Calculated properties

r2SCAN predicts that AgCu2La3 [P4/mmm] has an occupation n_4d per Ag atom of 9.7 and a silver 4d band centre (filled states only, Fermi level at zero) of -5.10 eV.
r²SCAN+SOC predicts that CaCoGa2Zn [P4/mmm] has an E_MCA of 0.093 meV per magnetic atom and a magnetization due to electron spin of 0.14 T.
r²SCAN+rVV10 predicts that titanium-site bismuth in MoTe8TiW2 [Pmm2] (on 1 of 4 sublattice sites) has an energy of substitution of 3.6 eV.
PET-OMAD-S (machine-learned potential) gives In4N3Sb [Pmm2] a mean atomic volume of 19 Å3/atom.
SCAN+rVV10 gives VS [Pnma] (+1.6% uniaxial strain along [100]) an electronic DOS in a window of about ±0.2 eV centered on the Fermi energy of 0.880 states/eV per atom.
PBEsol gives half-Heusler AuMgSn (wavelength: 633, thickness: 10) a lowest plasma energy ħω_p over all polarisations of 6.63 eV, a plasma frequency anisotropy ωp,mid/ωp,max along the principal axes of 1, a hyperbolic bandwidth of 0.00 eV and a ΔR between polarizations at 633 nm of 0 points.
LDA gives Cs2F6MnV [Fm-3m] (remark: doubtful) an electron effective mass m* of 1.74 m0.
r2SCAN gives β-FeP4 [C2/c] an electron effective mass at 5° from the normal to the bc plane of 0.77 m0, a conduction-band effective mass along b of 1.0 m0 and an electron mass 5° off the c-axis of 1.2 m0.
r²SCAN+rVV10 gives orpiment (As2S3) [P21/c] a mean atomic volume of 24 Å3/atom. In the lab, it shows a volume of 23.38 Å³/atom (diffraction).
r²SCAN with HSE06 band edges predicts that a strontium vacancy in MgSiSr [Pnma] (optimal growth conditions for forming the defect) has a formation energy with the Fermi level at midgap of 1.61 eV.
r2SCAN predicts that Cu6PtZn2 [C2/m] has a formation energy per atom of -0.2 eV/atom.
r2SCAN gives ordered Hf0.5Ti0.5As [P-3m1] a reflectance dip wavelength of 450 nm and a reflectance at the dip minimum of 40 %.
the RPA on two polymorphs gives clinoenstatite (MgO3Si) a random phase approximation correction to the energy above the starting structure of 0.0 meV/atom, an energy with respect to the starting phase in the random-phase approximation of 0.0 meV/atom and a RPA lowering of the energy relative to the starting structure of 0.0 meV/atom.
HSE06 gives chlorine interstitial migration in zinc-blende BN (q=+1) (remark: this method missed its lab check) a three-dimensional diffusion barrier of 2.86 eV.
r²SCAN-L predicts that GeNbNi (0 0 1) [I4/mmm] (thickness t = 6.4 Å) (remark: doubtful: it includes the strain energy of another functional's geometry) has a γ_surf of 1.9 J m-2.
r²SCAN+U predicts that KCuP3O9 [P1] has an energy above the convex hull of 0.0 meV/atom and a ρ of 2.73 g/cm^3.